Formula & Symmetry & System & Theory & Remark & Result & measured \\
\hline
α-Al2O3 & R-3c & Ge on Al's site next to interstitial O & PBE0 & - & (+/2+) thermodynamic transition level above the valence band edge 1.39 eV; (-/+) thermodynamic transition level above the valence band edge 4.11 eV; (3-/-) thermodynamic transition level above the valence band edge 6.41 eV & - \\
MgPt$_2$Sc & #123 & - & DFT (r2SCAN) & - & absorptive part of the interband relative permittivity at 0.5 eV 23; absorptive part of the interband relative permittivity at 0.75 eV 37; absorptive part of the interband relative permittivity at 1 eV 37; absorptive part of the interband relative permittivity at 1.25 eV 21; absorptive part of the interband relative permittivity at 1.5 eV 23; absorptive part of the interband relative permittivity at 2 eV 23 & - \\
HfNO$_3$Ta & #4 & - & hybrid DFT (HSE06) & - & computed min. direct gap 4.24 eV & Ta0.5Hf0.5N0.5O1.5 (alloy, P21/c): smallest direct gap 2.66 eV (diffuse reflectance) \\
Hg$_2$NpO$_4$ & #2 & - & r2SCAN+rVV10 & - & average phonon frequency of the Hg atoms 80 cm^-1; average phonon frequency of the Np atoms 154 cm^-1; average phonon frequency of the O atoms 361 cm^-1 & - \\
ordered W$_{0.0625}$Mo$_{0.9375}$ & #65 & - & DFT (r2SCAN) & - & ΔH$_f$ 0.00 eV/atom & - \\
CaGe$_{12}$Pt$_4$ & #204 & - & DFT (r2SCAN) & - & unscreened plasma energy of the conduction electrons 3.55 eV; first (lowest) plasmon energy 17.26 eV; localized surface plasmon resonance quality factor −ε$_1$/ε$_2$ at 633 nm 0.00; solar absorptance α$_s$ (opaque) 37 %; visible light transmittance of a 10 nm film 31 %; interband ε$_2$ averaged over 800–2500 nm 56 & - \\
Pt$_2$S$_2$Se$_4$Zr & #8 & 2D sheet, layer count 1 & optB88-vdW & doubtful & surface electron affinity χ 4.82 eV & - \\
Si$_4$U$_2$W$_3$ & #14 & - & DFT (r2SCAN) & - & volume 16.8 Å^3/atom & - \\